First-principles data

At the r²SCAN level, oP10-CrB₄ shows a bulk modulus of 282 GPa. Experimentally, CrB4 (Pnnm) has a bulk modulus of 230 GPa (powder, high-pressure X-ray diffraction).
According to r²SCAN, orthorhombic CaMg₁₀Ag₂ intermetallic (Fmmm) has a bulk modulus of 43 GPa.
According to optB86b-vdW, wolframite-type InNbO₄ has a bulk modulus of 169 GPa. In the lab, InNbO4 (P2/c) shows a bulk modulus of 179 GPa (wolframite).
According to PET-OMAD-S (machine-learned potential), Zr3TiAs4 (P3m1) has a bulk modulus of 121 GPa.
According to r²SCAN+rVV10, tetragonal mercury tin arsenide HgSnAs₂ (I4̄2d) has a bulk modulus of 58 GPa.
According to r²SCAN, tetragonal Ca₆AuIn₂ intermetallic (P4₂/mnm) has a bulk modulus of 31 GPa.
According to AM05, NiGaP (F-43m) has a bulk modulus of 139 GPa.
According to r²SCAN, orthorhombic Cr₅Ga intermetallic (Cmmm) has a bulk modulus of 111 GPa.
At the GGA-PBEsol level, Sc4SbI5 (C2/m) shows a bulk modulus of 28 GPa.
At the GGA-PBEsol level, trigonal rubidium sodium tantalum oxide Rb₂NaTa₃O₉ (P3̄m1) shows a bulk modulus of 202 GPa.
According to r²SCAN, orthorhombic MgNiRuGa intermetallic (Pmmm) has a bulk modulus of 159 GPa.
At the r²SCAN level, hexagonal Hf₃GeN₂ (P6₃/mmc) shows a bulk modulus of 207 GPa.
At the SevenNet-l3i5 (machine-learned potential) level, monoclinic copper zinc fluoride Cu₂Zn₂F₇ (C2/m) (remark: doubtful: the cell is unstable against strain in DFT) shows a bulk modulus of 28 GPa.
At the r²SCAN+rVV10 level, C2H13NO12Se2U (P-1) shows a bulk modulus of 26 GPa.
According to r²SCAN+rVV10, NbOCl3 (P-421m) has a bulk modulus of 18 GPa.
According to r²SCAN, orthorhombic yttrium rhodium iridium germanide Y₂RhIrGe₂ (Pmc2₁) has a bulk modulus of 136 GPa.
According to HSE, L12 Ni3Ge (Pm-3m) has a bulk modulus of 211 GPa.
At the PET-OMAD-S (machine-learned potential) level, monoclinic tantalum niobium carbide TaNbC₂ (C2/m) (ordered, space group C2/m) shows a bulk modulus of 290 GPa.
According to r²SCAN, hexagonal Y₃Mg₃Rh₂Ga intermetallic (P6̄2m) has a bulk modulus of 76 GPa.
At the GGA-PBEsol level, TiNi5 (Cmmm) shows a bulk modulus of 220 GPa.
At the HSE12+SOC level, KAgZrF6 (P312) shows a bulk modulus of 21 GPa.
At the r²SCAN+rVV10 level, monoclinic PdGeTeS₂ (C2/m) shows a bulk modulus of 27 GPa.
At the r²SCAN level, monoclinic ZnSiAsP (Cc) shows a bulk modulus of 85 GPa.
According to r²SCAN, MnNi2AuN (P4/mmm) has a bulk modulus of 195 GPa.
At the r²SCAN level, cubic sodium lutetium palladium oxide NaLuPd₆O₈ (Pm3̄) shows a bulk modulus of 182 GPa.
At the r²SCAN level, tetragonal copper nickel germanide Cu₂NiGe (I4/mmm) shows a bulk modulus of 166 GPa.
At the GGA-PBEsol level, orthorhombic Ru₇Cu intermetallic (Cmm2) shows a bulk modulus of 318 GPa.
At the r²SCAN level, trigonal Li₂La₅Y₃Si₆O₂₄(O₂) (P3) shows a bulk modulus of 101 GPa.
At the r²SCAN+U+rVV10 level, monoclinic thallium iron chloride Tl₂Fe₂Cl₇ (Cm) shows a bulk modulus of 9 GPa.
According to r²SCAN, Cs2BaMgH6 (Fm-3m) has a bulk modulus of 24 GPa.
According to r²SCAN, antiperovskite Fe3SnN (Pm-3m) has a bulk modulus of 144 GPa.
According to r²SCAN, Dy2O3 (P42/nmc) has a bulk modulus of 153 GPa. In the lab, Dy2O3 (Ia-3) shows a bulk modulus of 144 GPa (powder, sonic resonance).